First-principles data

The neutral v_Au defect in Sn4AuK3 (space group Pmmn, no. 59) (32-atom cell) was studied in HSE06 hybrid DFT, where its computed max. energy gap near EF equals 0.319 eV and its computed energy separation between the highest filled and lowest empty states equals 0.000 eV.
Within HSEsol, the I_Br defect in CuSr2O2Br (space group R-3m, no. 166) (1 in 4) is found to have a computed max. energy gap near EF of 4.091 eV and a computed energy separation between the highest filled and lowest empty states of 4.091 eV.
Within HISS, the neutral As_Ag defect in Ag2CaSrAs2 (space group P-3m1, no. 164) (24-atom cell) is found to have a computed max. energy gap near EF of 0.548 eV and a computed energy separation between the highest filled and lowest empty states of 0.548 eV.
Within mBEEF, Sn4Zr2S5ClSe6 (space group Pm, no. 6) (close pair) is found to have a computed max. energy gap near EF of 0.292 eV and a computed energy separation between the highest filled and lowest empty states of 0.000 eV.
A neutral As-on-Al antisite (site 3 of 6) in GaAl6PAs6 (space group R3m) (42-atom cell) was studied in GW (G₀W₀@PBE), where its computed max. energy gap near EF equals 0.626 eV and its computed energy separation between the highest filled and lowest empty states equals 0.600 eV.
Within HSE06 hybrid DFT, the neutral Hf_Zr defect in TiZr2HfO8 (space group C2/m, no. 12) (36-atom cell) is found to have a computed max. energy gap near EF of 4.161 eV and a computed energy separation between the highest filled and lowest empty states of 4.161 eV.
A neutral Hg vacancy in HgZnSTe (space group I212121) (32-atom cell) was studied in HSE06 hybrid DFT, where its computed max. energy gap near EF equals 1.470 eV and its computed energy separation between the highest filled and lowest empty states equals 1.470 eV.
Within GGA-PBEsol, the Hf_Li defect in rhombohedral NbLiO3 (space group R3c, no. 161) (1 in 8) (remark: doubtful: the cell isn't fully relaxed) is found to have a computed max. energy gap near EF of 3.094 eV and a computed energy separation between the highest filled and lowest empty states of 0.000 eV. Measurements on undoped NbLiO3 (ferroelectric, R3c) find an optical gap of 3.78 eV (direct, optical absorption).
The Y_Sr defect in Ruddlesden-Popper TiSr2O4 (space group I4/mmm, no. 139) (1 in 10) was studied in rMS-RPBEl, where its computed max. energy gap near EF equals 2.643 eV and its computed energy separation between the highest filled and lowest empty states equals 0.000 eV. In experiments on undoped TiSr2O4 (I4/mmm), the band gap is 3.52 eV (powder, 295 K, diffuse reflectance).
The Cl_Br defect in Tl5Te2Br (space group I4/mcm, no. 140) (1 in 4) was studied in DD-r²SCANH, where its computed max. energy gap near EF equals 0.707 eV and its computed energy separation between the highest filled and lowest empty states equals 0.707 eV.
Ba7Tl12Zn2S14 (space group P1) (far pair) was studied in HISS, where its computed max. energy gap near EF equals 1.611 eV and its computed energy separation between the highest filled and lowest empty states equals 1.611 eV.
The Cl_O defect in AlZnNO (space group Pmc2_1, no. 26) (1 in 8) was studied in HSE06 hybrid DFT, where its computed max. energy gap near EF equals 3.057 eV and its computed energy separation between the highest filled and lowest empty states equals 0.000 eV.
The Mn_Ti defect in ilmenite TiNiO3 (space group R-3, no. 148) (25% Mn) was studied in PBEsol+U (remark: not the ground state), where its computed max. energy gap near EF equals 1.874 eV and its computed energy separation between the highest filled and lowest empty states equals 1.874 eV.
Within HSE06 hybrid DFT, Ge2MgSb7Te14 (space group P3m1, no. 156) (middle pair) (remark: doubtful: the cells may differ in a second way, such as a distortion that only some of them made, so their differences needn't come from the stated change) is found to have a computed max. energy gap near EF of 0.730 eV.
CaSr3F8 (space group I4/mmm, no. 139) was studied in HSE06 hybrid DFT, where its computed max. energy gap near EF equals 9.046 eV and its computed energy separation between the highest filled and lowest empty states equals 9.046 eV.
Within PBE0@PBE, the neutral Se_S defect in Ga2In2SSe3 (space group P3m1, no. 156) (32-atom cell) is found to have a computed max. energy gap near EF of 2.088 eV and a computed energy separation between the highest filled and lowest empty states of 2.088 eV.